Calculated properties

At the r2SCAN meta-GGA level, rhombohedral gold tin antimonide Au$_{2}$Sn$_{3}$Sb (R$\bar{3}$, rhombohedral) shows a density of 9.60 g/cm3, a cohesion energy of 3.25 eV per atom and a density of states at the Fermi level of 0.52 per eV per atom. According to BLYP, zinc blende Si$_{0.5}$Ge$_{0.5}$ ((001) in-plane biaxial strain of +1%) has a theoretical minimum direct energy gap of 0.508 eV. At the PBEsol+DMFT at 600 K level, orthorhombic samarium copper oxide SmCuO$_{3}$ (Pnma, orthorhombic) (double counting: following, kelvin: 600) (remark: 4f levels left out) shows a DMFT magnetic-ion character of the band-edge states (lesser of the two edge values, 0 if there is no gap or a broad band defines it) of 0.0 %. According to PET-OMAD-S (machine-learned potential), tetragonal Ti-Ag-Ga compound TiAgGa$_{2}$ (P4/mmm, tetragonal) has a G$_{H}$ of 42.28 GPa, a VRH Young's modulus of 112.0 GPa, an elastic stiffness constant C$_{11}$ of 145.3 GPa, an elastic stiffness constant C$_{12}$ of 84.61 GPa, an elastic stiffness constant C$_{13}$ of 89.73 GPa and an elastic stiffness constant C$_{33}$ of 141.0 GPa. At the r²SCAN+U level, Ca3MnO4 (P2/c) shows a density of 3.81 g/cm3 and an energy relative to competing phases of 20 meV/atom. According to r²SCAN+U, PrFeO3 (Pnma) has a density of 6.72 g/cm3 and an energy relative to competing phases of -46 meV/atom. Measurements on it find a density of 6.789 g/cm³ (perovskite, from unit-cell volume). According to r²SCAN+U, LiMnWF6 (P-421m) has a density of 5.28 g/cm3 and an energy relative to competing phases of 53 meV/atom. At the r2SCAN meta-GGA level, thorite (ThSiO$_{4}$) shows a formation enthalpy of -3.6 eV per atom. Experiment gives it a formation enthalpy of -2144 kJ/mol, or -3.703 eV/atom (powder, 298 K, oxide melt solution calorimetry). At the r²SCAN+rVV10 level, rhombohedral NaSbTe$_{2}$ (R$\bar{3}$m, rhombohedral) shows a density of 5.33 g/cm3, an energy relative to competing phases of -31 meV/atom and a cohesion energy of 2.75 eV per atom. In the lab, NaSbTe2 (cubic, Fm-3m) shows a density of 5.24 g/cm³ (calculated from lattice parameters; quenched, metastable). According to DFT (PBE), triclinic CuBr$_{2}$Cl$_{4}$ (P$\bar{1}$, triclinic) has a total magnetic moment per atom of 0.0 μB per atom. At the HSE06 hybrid DFT level, orthorhombic Ag$_{2}$GeTe$_{3}$ (Cmc2$_{1}$, orthorhombic) shows a theoretical direct gap E$_{g}$^dir of 0.72 eV. According to DFT (PBEsol), rhombohedral La-Pd-Al compound La$_{3}$Pd$_{2}$Al$_{7}$ (R$\bar{3}$m, rhombohedral) has an ω$_{log}$ of 14.1 meV, an intrinsic London penetration depth of 61 nm, a superconducting coherence length in the clean limit of 641 nm and a product λ⟨ω²⟩ of EPC constant and mean square phonon frequency of 162 meV².